Computed values

Crystal	Symmetry	Functional	ΔHf [eV/atom]	experiment
rocksalt InTe	-	LDA	-0.30	InTe (I4/mcm): formation enthalpy -71.2 kJ/mol (298.15 K, direct synthesis in a calorimetric bomb)
Rb₂HgO₂	I4/mmm, No. 139	r2SCAN	-1.16	-
RhO2	Pa-3	r2SCAN	-0.90	RhO2 (P42/mnm): formation enthalpy -245 kJ/mol, or -0.846 eV per atom (extrapolated from measurements at 850 to 1,050 K, at 298 K, from a solid-state electrochemical cell's emf)
MnCrF3	Pm-3m	r2SCAN+U	-2.11	-
Na₂TiWO₆	P31c, No. 159	HSE06	-2.44	-
YbSb₂O₄Cl	P2₁/c, No. 14	r2SCAN	-2.07	-
VO	R3m	r2SCAN+U+rVV10	-2.10	VO (NaCl type, Fm-3m): formation enthalpy -431 kJ/mol
ScPt2Be	Pnma	PBE	-1.00	-
Sc₂Ir	Fddd, No. 70	PBE	-0.75	-
Yb₃O₄Br	Cmcm, No. 63	r2SCAN+rVV10	-3.28	-
Cd2GaTe2I3	P3m1	r2SCAN	-0.58	-
BaHg(SCN)₄	I-4, No. 82	r2SCAN	-0.16	-
Ni₄P	P-42₁c, No. 114	r2SCAN	-0.27	-
Ca₃Si₄	C2/c, No. 15	r2SCAN	-0.51	Ca3Si4 (P63/m): formation enthalpy -284.2 kJ/mol, or -0.4208 eV/atom (powder, 298 K, Knudsen effusion mass spectrometry and microbalance)
Li₂MgH₄	Cmmm, No. 65	r2SCAN	-0.34	-
ordered BiOI₀.₅Cl₀.₅	P4mm, No. 99	r2SCAN+rVV10	-1.29	-
SrPdN	P63/mmc	r2SCAN	-0.16	-
Bi2SnO5	Cmc21	r2SCAN	-1.41	-
ThHf₃Sb	Cmcm, No. 63	r2SCAN+rVV10	-0.40	-
Bi₂TeO₆	Cmce, No. 64	r2SCAN+D4	-1.32	-
W2Al	I4/mmm	PBE	0.02	-
K₃VO₄	Pmn2₁, No. 31	PBE	-2.17	-
CdClF	P4/nmm, No. 129	HSE06	-1.68	-
LiIrGe₄	I4/mcm, No. 140	r2SCAN	-0.24	-
ZnGa₂HfN₄	P3m1, No. 156	HSE06	-0.80	-
NaScTi₂O₆	R3, No. 146	r2SCAN	-3.29	-
Li₂PbSnF₆	R3m, No. 160	r2SCAN	-2.74	-
LaNiC2	I41md	r2SCAN	-0.22	-
RbPdSn3	P63/mmc	r2SCAN+rVV10	-0.23	-
PdPtCuZn	F-43m, No. 216	r2SCAN	-0.43	-
GaAl₂As₃	P3m1, No. 156	PET-OMAD-S+D3(BJ) (machine-learned potential)	-0.33	-
Y2ON	P-6m2	r2SCAN	-2.43	-